Simulation summary

## Sr4Ta2O9 in P321
HSE06 hybrid DFT results
calculated E_g (direct): 5.72 eV
D_calc: 6.32 g cm⁻³
energy above the convex hull of competing phases: 21 meV atom⁻¹

## cesium hexafluorobismuthate in R-3
HSE06 hybrid DFT results
calculated E_g (direct): 5.70 eV
D_calc: 4.60 g cm⁻³

## PbAgCl3 in R3c
HSE06 hybrid DFT results
calculated E_g (direct): 4.21 eV

## AlGaSe2 in P-3m1
HSE06 hybrid DFT results
calculated E_g (direct): 2.09 eV

## BiCaLi in Pnma
HSE06 hybrid DFT results
calculated E_g (direct): 1.08 eV
D_calc: 5.45 g cm⁻³
energy above the convex hull of competing phases: -90 meV atom⁻¹

## LiReO4 in I41/a
r2SCAN meta-GGA results
calculated E_g (direct): 4.06 eV

## Sr3Hf2(CN2)7 in C2221
HSE06 hybrid DFT results
calculated E_g (direct): 4.23 eV

## Ca3SbN in Pm-3m
HSE06 hybrid DFT results
calculated E_g (direct): 1.10 eV
D_calc: 3.73 g cm⁻³
energy above the convex hull of competing phases: -144 meV atom⁻¹

## GeSbAsSe4 in R3m
HSE06 hybrid DFT results
calculated E_g (direct): 0.53 eV

## Na3BS3 in C2/c
HSE06 hybrid DFT results
calculated E_g (direct): 3.77 eV

## RbSbTeO6 in Imma
HSE06 hybrid DFT results
calculated E_g (direct): 3.16 eV

## HgBO2 in P-1
HSE06 hybrid DFT results
calculated E_g (direct): 3.54 eV

## AuKSe in Cmcm
HSE06 hybrid DFT results
calculated E_g (direct): 2.98 eV
D_calc: 5.52 g cm⁻³

## HgRbAsO4 in I-4
HSE06 hybrid DFT results
calculated E_g (direct): 3.62 eV
D_calc: 5.31 g cm⁻³
energy above the convex hull of competing phases: 6 meV atom⁻¹

## PdHgS2 in C2/m
HSE06 hybrid DFT results
calculated E_g (direct): 2.38 eV

## Cu3BI6 in P1
HSE06+D3 results
calculated E_g (direct): 2.61 eV
D_calc: 5.67 g cm⁻³
energy above the convex hull of competing phases: 54 meV atom⁻¹

## Hg3Bi2S2Cl8 in C2/m
DFT (PBE) results
calculated E_g (direct): 2.81 eV
experiment: band gap 3.26 eV (optical measurement)

## MgCa2Br6 in P-31m
HSE06 hybrid DFT results
calculated E_g (direct): 5.52 eV

## NdLiS2 in I41/amd
HSE06 hybrid DFT results
remark: 4f levels left out
calculated E_g (direct): 2.73 eV

## Fr6PtS2 in P-3m1
r²SCAN+rVV10 results
calculated E_g (direct): 1.50 eV

## TaTl3Te4 in I-43m
HSE06 hybrid DFT results
calculated E_g (direct): 2.00 eV

## Cs2SiAs2 in Ibam
HSEsol results
calculated E_g (direct): 2.18 eV
D_calc: 4.25 g cm⁻³

## PdRb2Sb2 in Cmcm
HSE06 hybrid DFT results
calculated E_g (direct): 1.55 eV

## WSr2BaO6 in R3
HSE06 hybrid DFT results
calculated E_g (direct): 4.59 eV

## CdKAs in P63/mmc
HSE06 hybrid DFT results
calculated E_g (direct): 0.48 eV

## Cu2ZnTiS4 in Pmn21
HSE06 hybrid DFT results
calculated E_g (direct): 1.91 eV

## SrCs2F4 in I4/mmm
r²SCAN0 results
calculated E_g (direct): 8.93 eV
D_calc: 4.30 g cm⁻³
energy above the convex hull of competing phases: 21 meV atom⁻¹

## WBiYO6 in C2/m
HSE06 hybrid DFT results
calculated E_g (direct): 3.02 eV
D_calc: 7.93 g cm⁻³

## Mn3CdS4 in Pmn21
r²SCAN+rVV10 results
calculated E_g (direct): 2.22 eV

## Mg2SrSb2 in P-3m1
HSE06 hybrid DFT results
calculated E_g (direct): 2.20 eV

## BaNiO2 in Cmcm
HSE06 hybrid DFT results
calculated E_g (direct): 2.61 eV

## lithium antimonate in Fddd
HSE06 hybrid DFT results
calculated E_g (direct): 4.79 eV
D_calc: 4.96 g cm⁻³